[PBEsol+DMFT at 600 K with a fixed double counting] TiFeCoSn (space group R-3m), double counting: fixed, kelvin: 600: magnetic-ion character at the poorer band edge in DMFT, set to 0 if gapless or if a wide band determines the gap = 0.0 %
[DFT (PBEsol)] CaF2 (space group Fm-3m): isotropic shear modulus μ (Hill approximation) = 42.12 GPa, polycrystalline Young's modulus (Hill) = 108.9 GPa, stiffness matrix element C11 = 166.0 GPa, stiffness matrix element C12 = 48.18 GPa, stiffness matrix element C44 = 33.56 GPa [measured: shear modulus = 42.5 GPa (fluorite), Young's modulus = 110 GPa, C11 = 164 GPa, C12 = 44.8 GPa (fluorite, single crystal, 298 K), C44 = 33.7 GPa (cubic, single crystal)]
[r²SCAN+rVV10] I1 Li1 Mg1 (space group Cmcm, #63): magnetization M = 0.0 μ_B/atom
[DFT (r2SCAN)] As2 Ca1 Cu2 (space group I4/mmm, #139): magnetization M = 0.0 μ_B/atom
[DFT (PBEsol)] In1 Pb1 (space group R-3m, #166): logarithmically averaged phonon energy ħω_log = 5.1 meV, defect-free London length λ_L = 34 nm, clean-limit coherence length = 179 nm, superconducting gap variation over the Fermi surface = 31 %, product λ⟨ω²⟩ of EPC constant and mean square phonon frequency = 46 meV², depairing current density J_d of the defect-free crystal = 49 MA/cm²
[an independent-particle absorption spectrum (r²SCAN, shifted to HSE06's gap)] CaIn2P2 (space group P63/mmc): high-frequency dielectric constant ε_∞ in the independent-particle approximation = 10.04, static birefringence Δn (IPA) = 0.184, n(0) (IPA) = 3.17, spread of the absorption onset energy E_onset between polarisations = 0.94 eV, theoretical absorption onset offset E_onset − E_g = 0.38 eV
[anisotropic Eliashberg theory in PBEsol] AlB2-type TiB2: anisotropic Eliashberg T_c = 0.0 K
[a learned potential, quasi-harmonic to first order, on a structure that the potential relaxed and DFT didn't] Tb3 Tl2 Zn1 (space group P-3m1, #164): linear thermal expansion coefficient α_c at 300 K calculated with a machine learning interatomic potential = 13.0 ppm/°C
[DFT (r2SCAN)] Al2 K1 Na1 Te4 (space group I-4, #82): ε_∞ = 5.35
[DFT (r2SCAN)] Ru1 Sb1 (space group Pnma, #62): smallest principal value of the phonon-limited resistivity tensor at 300 K = 32.68 micro-ohm cm
[DFT (r2SCAN)] Mn1 O2 Zn1 (space group R-3m, #166): theoretical E_g = 0.6 eV
[DFT (r2SCAN)] Ag1 In1 Li2 (space group F-43m, #216): crystal density = 5.61 g/cm^3, formation energy with respect to competing phases = -22 meV atom⁻¹, cohesive energy = 2.42 eV per atom, density of states at the Fermi level = 0.31 per eV per atom